| formula | space group | method | result | measured |
|---|---|---|---|---|
| ZrVCu2Si4 | P4mm | PBEsol+DMFT | coefficient of the T-linear term in the electronic heat capacity 4.952 mJ/(mol K²) | - |
| AlAs | P42/mnm, #136 | PET-OMAD-S (machine-learned potential) | softest optical mode frequency at q = 0 (negative if unstable) 30.60 1/cm; directionally averaged linear coefficient of thermal expansion (CTE) at 300 K 3.186 10⁻⁶/K; Grüneisen parameter at 300 K 0.379; isobaric heat capacity at 300 K 44.46 J/(mol K); third-law entropy at 298.15 K 57.76 J/(mol K) | AlAs (F-43m): Grüneisen parameter 0.66 (high-temperature value, thermal expansion), heat capacity 43.2 J/(mol K) (300 K, handbook value); AlAs (cubic, F-43m): standard entropy 60.2 J/(mol K) (298 K); AlAs (sphalerite, F-43m): linear thermal expansion coefficient 5.2 10⁻⁶/K (300 to 1100 K, mean, from lattice parameter data) |
| Sr2Cu3O5 | Cmmm, #65 | PBEsol+DMFT | coefficient of the T-linear term in the electronic heat capacity 10.65 mJ/(mol K²) | - |
| Pd4BiSe | Imma, #74 | DFT-r2SCAN | convex hull distance ΔE_hull 75 meV per atom; cohesive energy per atom 3.75 eV/atom; density of states at the Fermi level 0.38 per eV per atom; bare Sommerfeld coefficient 5.34 mJ/(mol K²); crystallographic density D_x 11.06 g cm⁻³; formation enthalpy with spin-orbit coupling -0.182 eV/atom | - |